Simulation summary

[B3LYP] monoclinic Sn3O4 [P21/c, No. 14], uniaxial strain ε = -1.5% along [001]: theoretical band gap = 3.1 eV; vs expt.: Sn3O4 (P21/c): band gap = 2.46 eV (powder, nanostructure, UV-vis diffuse reflectance)
[r²SCAN+rVV10] orthorhombic InAlCl4 [Pnma, No. 62]: field gradient Vzz (In) = -3.26 ×10²¹ V/m², field gradient's asymmetry (In) = 0.12, quadrupole coupling size (In) = 60.8 MHz, highest NQR line (In) = 10.1 MHz, field gradient Vzz (Al) = -0.33 ×10²¹ V/m², field gradient's asymmetry (Al) = 0.09
[r²SCAN] orthorhombic CuZn6Ga2 [Immm, No. 71]: absorption of a small sphere in water (400 to 700 nm) = 11 μm²/μm³, absorption of a small sphere in water (700 to 1350 nm) = 1.7 μm²/μm³
[DD-RSH-CAM] SrCu2O2 [I41/amd], interstitial H: transition level above valence band (+1/0) = 2.43 eV, transition level below conduction band (+1/0) = 1.77 eV, transition level above valence band (0/-1) = 2.70 eV, transition level below conduction band (0/-1) = 1.49 eV
[r²SCAN] monoclinic Cu2CdSiSe2S2 [C2, No. 5] (remark: signs depend on the cell's orientation): piezoelectric stress coefficient (e14) = -0.03 C/m², piezoelectric stress coefficient (e16) = 0.16 C/m², piezoelectric stress coefficient (e21) = 0.22 C/m², piezoelectric stress coefficient (e22) = 0.04 C/m², piezoelectric stress coefficient (e23) = -0.18 C/m², piezoelectric stress coefficient (e25) = -0.12 C/m²
[HSE06] Rb2SrU2O7 [I4/mmm]: theoretical least direct gap = 3.79 eV
[r²SCAN shifted to the HSE06 gap] hexagonal LaMg2ZnP3 [P63/mmc, No. 194]: refractive index at long wavelengths = 2.97, electronic permittivity = 8.80, refractive index at 589 nm = 3.93, birefringence at long wavelengths = 0.180, birefringence at 589 nm = 0.354, onset of direct absorption at 1 per μm = 2.03 eV
[r²SCAN+U] tetragonal GaCrBr2F [P4/mmm, No. 123]: nearest neighbours (Cr–F) = 1.95 Å, nearest neighbours (Cr–Br) = 2.71 Å, nearest neighbours (Ga–Br) = 3.34 Å